First-principles data

formula; symmetry; measured; functional; remark; result
NiAg2SrCl8; P2/m, monoclinic; -; hybrid DFT (HSE06); -; "largest absolute integrated magnetization in any Ni atomic sphere 1.61 μ_B; largest absolute integrated magnetization in any Ag atomic sphere 0.33 μ_B; largest absolute integrated magnetization in any Cl atomic sphere 0.17 μ_B"
TiCs2Br4; I4/mmm, tetragonal; -; hybrid DFT (HSE06); -; largest absolute integrated magnetization in any Ti atomic sphere 1.63 μ_B
indium manganite (MnInO3); P21/m, monoclinic; MnInO3 (P63cm): ordered moment = 3.25 μB (for Mn, at 1.5 K, by neutron diffraction, on a powder); hybrid DFT (HSE06); -; largest absolute integrated magnetization in any Mn atomic sphere 3.19 μ_B
TmFeO3; P63cm; -; hybrid DFT (HSE06); 4f moments left out; "largest absolute integrated magnetization in any Fe atomic sphere 3.91 μ_B; largest absolute integrated magnetization in any O atomic sphere 0.13 μ_B"
OsK2COBr5; Pnma, orthorhombic; -; hybrid DFT (HSE06); -; largest absolute integrated magnetization in any Os atomic sphere 0.45 μ_B
BaFe2P4O14; P-1, triclinic; -; hybrid DFT (HSE06); -; largest absolute integrated magnetization in any Fe atomic sphere 4.10 μ_B
CrErO4; I4122, tetragonal; -; hybrid DFT (HSE06); 4f moments left out; largest absolute integrated magnetization in any Cr atomic sphere 0.79 μ_B
PbAg2F6; P-1, triclinic; -; hybrid DFT (HSE06); -; largest absolute integrated magnetization in any Ag atomic sphere 0.57 μ_B
MoUO4; Cmmm, orthorhombic; -; hybrid DFT (HSE06); -; "largest absolute integrated magnetization in any Mo atomic sphere 1.71 μ_B; largest absolute integrated magnetization in any U atomic sphere 0.98 μ_B"
cobalt pyrophosphate (Co2P2O7); P21/c, monoclinic; -; hybrid DFT (HSE06); -; largest absolute integrated magnetization in any Co atomic sphere 2.63 μ_B
Fr3(SO4)2; C2/m; -; hybrid DFT (HSE06); -; largest absolute integrated magnetization in any O atomic sphere 0.23 μ_B
RuNi2CaO6; R3, rhombohedral; -; hybrid DFT (HSE06); -; "largest absolute integrated magnetization in any Ni atomic sphere 1.65 μ_B; largest absolute integrated magnetization in any Ru atomic sphere 1.60 μ_B; largest absolute integrated magnetization in any O atomic sphere 0.26 μ_B"
CuKRbF6; P312, trigonal; -; hybrid DFT (HSE06); -; "largest absolute integrated magnetization in any Cu atomic sphere 0.53 μ_B; largest absolute integrated magnetization in any F atomic sphere 0.13 μ_B"
NH4FeMo2O8; Pnma, orthorhombic; -; hybrid DFT (HSE06); -; largest absolute integrated magnetization in any Fe atomic sphere 4.07 μ_B
CoAlPaO6; P312; -; hybrid DFT (HSE06); -; largest absolute integrated magnetization in any Co atomic sphere 1.00 μ_B
MnCs3Cl7; P4/mbm, tetragonal; -; hybrid DFT (HSE06); -; largest absolute integrated magnetization in any Mn atomic sphere 3.16 μ_B
TaIrMgO6; P42nm, tetragonal; -; hybrid DFT (HSE06); -; "largest absolute integrated magnetization in any Ir atomic sphere 0.87 μ_B; largest absolute integrated magnetization in any O atomic sphere 0.14 μ_B"
SnTiTlCl6; C2/c, monoclinic; -; hybrid DFT (HSE06); -; largest absolute integrated magnetization in any Ti atomic sphere 0.82 μ_B
CaAg2MnBr6; R-3; -; hybrid DFT (HSE06); -; largest absolute integrated magnetization in any Mn atomic sphere 4.58 μ_B
Li3Cr2(CO3)2(PO4)2; P1; -; hybrid DFT (HSE06); -; largest absolute integrated magnetization in any Cr atomic sphere 2.39 μ_B
KFe3(SeO4)2(OH)6; R-3m; -; hybrid DFT (HSE06); -; largest absolute integrated magnetization in any Fe atomic sphere 4.08 μ_B
Ce3Rb2O6; C2/m, monoclinic; -; hybrid DFT (HSE06); -; largest absolute integrated magnetization in any Ce atomic sphere 0.63 μ_B
WNdBa2O6; C2/m, monoclinic; -; hybrid DFT (HSE06); 4f moments left out; largest absolute integrated magnetization in any W atomic sphere 0.40 μ_B
Mn4Cu3AgO12; Im-3, cubic; -; hybrid DFT (HSE06); -; "largest absolute integrated magnetization in any Mn atomic sphere 2.64 μ_B; largest absolute integrated magnetization in any Cu atomic sphere 0.72 μ_B"
diuranium pentoxide (U2O5); C2/c, monoclinic; -; hybrid DFT (HSE06); -; largest absolute integrated magnetization in any U atomic sphere 0.86 μ_B
MnUI6; P-31m; -; hybrid DFT (HSE06); -; "largest absolute integrated magnetization in any Mn atomic sphere 4.61 μ_B; largest absolute integrated magnetization in any U atomic sphere 2.00 μ_B"
MnMg3Li2O6; C2/m, monoclinic; -; hybrid DFT (HSE06); -; largest absolute integrated magnetization in any Mn atomic sphere 2.70 μ_B
CoEr2BaO5; Immm, orthorhombic; -; hybrid DFT (HSE06); 4f moments left out; largest absolute integrated magnetization in any Co atomic sphere 2.46 μ_B
Sr2LaMn2O7; I4mm; Sr2LaMn2O7 (bilayer Ruddlesden-Popper, tetragonal, type-A AFM, I4/mmm): ordered moment = 2.63 μB (for Mn, 20 K, single crystal neutron diffraction); hybrid DFT (HSE06); -; largest absolute integrated magnetization in any Mn atomic sphere 3.11 μ_B
ScBi2CaO6; R3, rhombohedral; -; hybrid DFT (HSE06); -; "largest absolute integrated magnetization in any O atomic sphere 0.18 μ_B; largest absolute integrated magnetization in any Bi atomic sphere 0.12 μ_B"
KMgVBr6; C2/c; -; hybrid DFT (HSE06); -; largest absolute integrated magnetization in any V atomic sphere 1.84 μ_B
Ag3F5; C2/m, monoclinic; -; hybrid DFT (HSE06); -; "largest absolute integrated magnetization in any Ag atomic sphere 0.59 μ_B; largest absolute integrated magnetization in any F atomic sphere 0.14 μ_B"